crystal, symmetry, theory, remark, result, experimental value
HgP2, R3m, DFT-HSE06, -, calculated E_g (direct) 1.05 eV; calculated E_g^SOC 0.67 eV; calculated lowest direct bandgap including spin-orbit interaction 0.96 eV, -
BeScAlTiO6, Pna21, DFT-r2SCAN, -, calculated E_g (direct) 3.98 eV, -
LiBaSb, P63/mmc, DFT-HSE06, -, calculated E_g (direct) 1.45 eV; calculated E_g^SOC 1.04 eV; calculated lowest direct bandgap including spin-orbit interaction 1.24 eV, -
FrLiAm2O4, Cmcm, DFT-HSE06, -, calculated E_g (direct) 1.71 eV, -
Mg10Si3O14(OH)4, Pnnm, DFT-HSE06, -, calculated E_g (direct) 7.12 eV; calculated E_g^SOC 7.12 eV, -
wurtzite MgTe, P63mc, HSE06+D3, -, calculated E_g (direct) 3.57 eV; D_calc 3.94 g/cc; decomposition energy ΔE_d (compound minus competing phases) 68 meV/atom, "band gap 3.49 eV (β, wurtzite, direct), density 3.85 g/cm³ (wurtzite)"
TlBa2Hf2TaO9, P-3m1, DFT-HSE06, -, calculated E_g (direct) 3.75 eV, -
KLiAgBr3, P21/m, r2SCAN+rVV10, -, calculated E_g (direct) 3.08 eV, -
Ba3Sr9Al4O16F4, P422, DFT-HSE06, -, calculated E_g (direct) 6.19 eV; calculated E_g^SOC 6.06 eV, -
AgAl5Se8, P-42m, DFT-HSE06, -, calculated E_g (direct) 2.56 eV; calculated E_g^SOC 2.25 eV, -
Tl2SrThCl8, Pmmm, DFT-HSE06, -, calculated E_g (direct) 4.29 eV; calculated E_g^SOC 4.25 eV; calculated lowest direct bandgap including spin-orbit interaction 4.25 eV, -
Cs5InTe4, P-42m, DFT-HSE06, -, calculated E_g (direct) 1.87 eV, -
NaBa3Sm3Si6O20, Ama2, DFT-HSE06, 4f levels left out, calculated E_g (direct) 6.46 eV, -
Mn3GeI8, R-3m, DFT-HSE06, -, calculated E_g (direct) 3.18 eV; calculated E_g^SOC 3.07 eV, -
CeSeF, P4/nmm, DFT-r2SCAN, -, calculated E_g (direct) 0.58 eV, -
ordered In0.2Al0.8As, I-4, DFT-HSE06, -, calculated E_g (direct) 2.41 eV; calculated E_g^SOC 2.03 eV, -
C10H8Cl2O3, Cc, DFT-HSE06, -, calculated E_g (direct) 4.06 eV; calculated E_g^SOC 3.72 eV, -
RbAu(OH)4, C2/m, DFT-HSE06, -, calculated E_g (direct) 4.13 eV, -
Na2Mg2BiP, P4mm, DFT-HSE06, -, calculated E_g (direct) 0.98 eV; calculated E_g^SOC 0.52 eV; calculated lowest direct bandgap including spin-orbit interaction 0.52 eV, -
Co3OF5, P21, DFT-HSE06, -, calculated E_g (direct) 2.75 eV, -
CsYSn2Cl8, P-1, r2SCAN+rVV10, -, calculated E_g (direct) 3.59 eV; calculated E_g^SOC 3.39 eV, -
Na2SO3 (disodium sulfite), P-3, DFT-HSE06, -, calculated E_g (direct) 6.72 eV, -
brannerite-type ZnV2O6, C2/m, DFT-HSE06, -, calculated E_g (direct) 3.85 eV; calculated E_g^SOC 3.82 eV, "smallest direct gap 2.6 eV (powder, diffuse reflectance), band gap 2.09 eV (powder, diffuse reflectance)"
calcite-type magnesium carbonate, -, DFT-r2SCAN, -, calculated E_g (direct) 6.42 eV, -